First-principles data

At the PBEsol level, ZrPd5 (No. 65) shows a Debye temperature derived from elastic moduli of 350.3 K. At the LDA level, Si7C6Ge (No. 160) (at 1 GPa) shows a cell volume per atom of 12 Å³/atom. According to a learned potential, amorphous germanium-silicon-antimony-sulfur (17 at.% Ge, 10 at.% Si, 25 at.% Sb and 48 at.% S) has a mass density ρm of 3.605 g/cm³, an atomic density (N) of 35.596 atoms/nm³ and a mean coordination number (MCN) of 2.831. According to r²SCAN+SOC, Ba2Cu2RhO6 (No. 12) has a μ_orb of Cu (spins ∥ b) of 0.024 Bohr magnetons, a μ_orb of Rh (spins ∥ b) of 0.051 Bohr magnetons, a m_orb(Cu) for M ∥ [−0.28 0 1] of 0.050 Bohr magnetons and a m_orb(Rh) for M ∥ [−0.28 0 1] of 0.002 Bohr magnetons. At the HSE06 level, a vacancy on the Ga sublattice complexed with interstitial H in indium gallium zinc oxide (No. 10) (an ordered alloy) (remark: the host may rearrange around v_Ga–H_i(+1)) shows a (2-/+) defect level above the top of the valence band of 1.28 eV and a (2-/+) defect level below the bottom of the conduction band of 1.70 eV. According to r²SCAN+rVV10, Na3Bi2ScSe6 (No. 12) has a principal EFG component Vzz at the Bi site of -0.98 ×10²¹ V/m², a (Vxx − Vyy)/Vzz at the Bi site of 0.64, an absolute value of eQV_zz/h at the bismuth nucleus of 9.97 MHz, a highest ν_NQR(Bi) of 1.61 MHz, a principal EFG component Vzz at the Sc site of 0.065 ×10²¹ V/m² and a (Vxx − Vyy)/Vzz at the Sc site of 0.72. At the r2SCAN level, ErPdGa5 (No. 123) shows a bulk modulus of 89 GPa. According to r²SCAN+rVV10 with HSE06 band edges, monoclinic MgWO4(110)/rhombohedral BaTiF6(01-12) has a valence band lineup (MgWO4 measured from BaTiF6) of 2.90 eV and a conduction band lineup (MgWO4 measured from BaTiF6) of 1.08 eV. At the r2SCAN level, Co on Y's site in amorphous Y2O3 (mean over sites) (remark: the same calculation in HSE06 failed its lab check; a learned potential made the glass) shows a (0/+) defect level above the top of the valence band of 0.49 eV, a (-/0) defect level above the top of the valence band of 1.48 eV and a (2-/-) defect level above the top of the valence band of 3.12 eV. At the HSE06 level, Mn3Pt2Fe3 (No. 166) (at 3 GPa) (remark: not the ground state; doubtful: the run may have ended in a false, metastable or unconverged electronic or spin state) shows a net magnetic moment μ of 2.2 μ_B/atom. At the r2SCAN level, a neutral vacancy on the Ag sublattice in Ba2Ag2CoO2Se2 (No. 139) (Ag-rich) (remark: Another defect let the crystal relax to a form that is 6 meV per atom lower, so the crystal is unstable at 0 K) shows an E_f (unrelaxed) of 0.77 eV. According to r2SCAN, KBa3BiO6 (R-3c) has a cell volume per atom of 18 Å³/atom. According to r²SCAN+rVV10, TaSe3 (P21/m) (at 600 K) has a v_median of heat carriers along the axis of smallest κ of 1.1 km s⁻¹ and a median phonon scattering time for heat-carrying modes in the direction of poorest heat conduction of 39 ps. According to PBEsol, In2Al2SbAs3 (No. 115) (-0.75% uniaxial strain along [001]) has a softest optical mode frequency at q = 0 (negative if unstable) of 34.46 cm⁻¹. According to r2SCAN, Mg2Pt4Cu3 (No. 12) has an orbital-resolved DOS at EF for Pt 5d (eV⁻¹ per Pt atom) of 0.32 and an orbital-resolved DOS at EF for Cu 3d (eV⁻¹ per Cu atom) of 0.12. At the r2SCAN level, TiTa5Mo6 (No. 71) shows a D(EF) of 0.88 per eV per atom. According to r2SCAN, FeZnPb2O6 (No. 146) (on the lattice of FeZnSn2O6) has an average nearest-neighbor distance of 1.984 Å and an average nearest-neighbor distance at the 6-coordinate Pb site of 2.321 Å. According to HISS, the (100) surface of Sc2Pd2Ga (No. 71) (8.5 Å film) has a density of states within about 0.2 eV of the Fermi energy of 0.488 states/eV per atom. According to r2SCAN, Ti4Ru3Rh (No. 47) has an absorption cross section per particle volume (C_abs/V) for a small sphere immersed in water, 400 to 700 nm of 7.1 μm²/μm³ and an absorption cross section per particle volume (C_abs/V) for a small sphere immersed in water, 700 to 1350 nm of 3.8 μm²/μm³. According to r²SCAN+U, TlIn2NpBr6 (No. 146) has an on-site magnetic moment m_Np of 3.77 Bohr magnetons. According to r2SCAN, SrPtZn11 (C2/m) has a ρλ figure of merit along the worst transport axis of 17.1 ×10⁻¹⁶ Ω m². Experimentally, NiS2 (Pa-3) has a volume of 15.24 Å³/atom (135 K, diffraction). According to HSE06+D3(BJ), nickel disulphide (No. 164) has a cell volume per atom of 15 Å³/atom. According to r2SCAN, RuSeS (No. 198) (at 600 K) has a cubic anharmonic force as a percentage of the harmonic force at classical thermal displacements of 14, a Γ_4ph as a percentage of Γ_total for heat-carrying phonons of 3 and a percentage contribution of tunneling to thermal conductivity of 2. At the r²SCAN+rVV10 level, the (100) surface of CaCl2 (P42/mnm) (ending in Cl over Ca) shows a calculated forbidden gap width at the crystal surface of 5.88 eV.